r2SCAN meta-GGA run on In7Pd4Sr3 [No. 12] finished: volume = 23.8 Å³ per atom
CAM-B3LYP run on YBaSe2Cl [No. 123] finished: volume = 31.8 Å³ per atom
r²SCAN+U run on Mo0.75Ge0.25O2 [No. 136], disordered solid solution finished: volume = 11.0 Å³ per atom
r2SCAN meta-GGA run on In12MgLa4 [No. 229] finished: volume = 27.0 Å³ per atom
r²SCAN+rVV10 run on C13H8N2OTe [C2] finished: volume = 11.0 Å³ per atom
DFT (PBEsol) run on Y3Si [R-3m] finished: volume = 27.7 Å³ per atom
rev-vdW-DF2 run on H2HgF4 [No. 12] finished: volume = 12.1 Å³ per atom
r2SCAN meta-GGA run on ordered Cd0.5Zn0.5Sb [No. 29] finished: volume = 26.8 Å³ per atom
r2SCAN meta-GGA run on SnZnCu2S2Se2 [No. 1] finished: volume = 21.4 Å³ per atom
DFT (PBEsol) run on CrV2Ti [No. 123] finished: volume = 13.3 Å³ per atom
r²SCAN+D3(BJ)-ATM run on HfCdN2 [No. 156] finished: volume = 13.5 Å³ per atom
MACE-MPA-0 (machine-learned potential) run on SnFeMn [No. 62], (001) biaxial strain, ε = -2.4% finished: volume = 15.1 Å³ per atom
r²SCAN+rVV10 run on HfIn2F6 [No. 164] finished: volume = 20.1 Å³ per atom
EAM (force field) run on Ni2PdCo [No. 160] finished: volume = 12.2 Å³ per atom
PET-MAD-S 1.6 (machine-learned potential) run on TaMoPt4 [Pmmm] finished: volume = 15.5 Å³ per atom
MS2 run on GaCuLaSc [No. 216] finished: volume = 21.7 Å³ per atom
r2SCAN meta-GGA run on IrY3 [No. 63], at p = 6 GPa finished: volume = 24.9 Å³ per atom
r2SCAN meta-GGA run on In4S3 [No. 10] finished: volume = 27.3 Å³ per atom
r2SCAN meta-GGA run on WCa2SrN4 [No. 61] finished: volume = 16.7 Å³ per atom; vs expt.: volume = 16.82 Å³/atom (diffraction)
BEEF-vdW run on wolframite-type WNiO4 finished: volume = 11.1 Å³ per atom; vs expt.: volume = 10.65 Å³/atom (diffraction)
r2SCAN meta-GGA run on ordered PtSe0.5S0.5 [No. 123] finished: volume = 17.0 Å³ per atom
rev-vdW-DF2 run on ordered In0.125Ga0.875Se0.875S0.125 [No. 156], at p = 6 GPa finished: volume = 22.0 Å³ per atom
r2SCAN meta-GGA run on Sr3Ir4Al4 [I-43m] finished: volume = 21.2 Å³ per atom
DFT (PBEsol) run on AgZr4 [No. 139] finished: volume = 21.1 Å³ per atom
rev-vdW-DF2 run on Sc5Si3 [No. 193] finished: volume = 19.3 Å³ per atom
HSE12s run on In2NiIr2Ti3Mg [No. 38] finished: volume = 16.1 Å³ per atom
r2SCAN meta-GGA run on Rh2KO4 [No. 6] finished: volume = 14.4 Å³ per atom
DFT (PBEsol) run on SrGeOSe2 [P212121] finished: volume = 24.1 Å³ per atom
EAM (force field) run on Cu3NiPt [No. 44] finished: volume = 11.7 Å³ per atom
rev-vdW-DF2 run on NbHfS3Te [No. 156], under uniaxial strain of +0.75% in the [1-100] direction finished: volume = 22.2 Å³ per atom
r2SCAN meta-GGA run on In4Ca3O8 [No. 139] finished: volume = 14.0 Å³ per atom
r²SCAN+rVV10 run on InS2 [No. 12] finished: volume = 22.7 Å³ per atom